Computed values

When MgRhSb [F-43m] is calculated with linear response in PBEsol, the λ is 0.47. We ran r²SCAN on Ba2TaN3 [C2/c] and found that its largest principal effective mass of holes is 5.86 m0, its VB1–VB2 splitting at the VBM is 0.06 eV, its minimum direct CB1–CB2 splitting near the CBM is 0.13 eV, its smallest energy separation to the next band among states near the valence band maximum is 0.00 eV, its splitting between the spin-up and spin-down conduction band minima is 0.00 eV and its depth of the highest opposite-spin valence state below the valence band maximum is 0.00 eV. When AgPd [P3m1, trigonal] is calculated with EAM (force field), the atomic volume is 15.9 Å³/atom. We ran r²SCAN on a sheet of Sn3S2Se4 and found that its a-axis lattice constant is 3.785 Å, its unit cell dimension b is 19.62 Å, its mean nearest-neighbour distance is 2.646 Å, its distance between the outermost atomic planes is 3.203 Å and its avg. distance from S to its 3 NNs is 2.591 Å. We ran r²SCAN on Pb2ZrTaO6 [P4/mmm] and found that its formation energy is -2.48 eV atom⁻¹. When AgAlS2 (silver aluminum disulfide) [P3m1, trigonal] (-0.75% uniaxial deformation along [0001]) is calculated with GW (G0W0 from PBE), the calculated E_gap is 2.83 eV. Measurements on unstrained AgAlS2 (I-42d) find a band gap of 3.13 eV (single crystal, room-temperature gap). When Br substituting for O (next to 1 Cd and 3 Mg) in MgCdZnO3 [P1] (1 in 12) is calculated with PBE (remark: doubtful: it includes the strain energy of another functional's geometry), the substitution energy is 2.83 eV. When PTeCl [P63mc] is calculated with r2SCAN+D4, the volumetric mass density is 4.30 g/cm^3 and the E_hull (compound itself excluded from the hull) is 180 meV atom⁻¹.